First-principles data

CeIn3 in Pm-3m
functional: revTPSS
volume: 24.7 Å³/atom
observed: volume 25.80 Å³/atom (diffraction)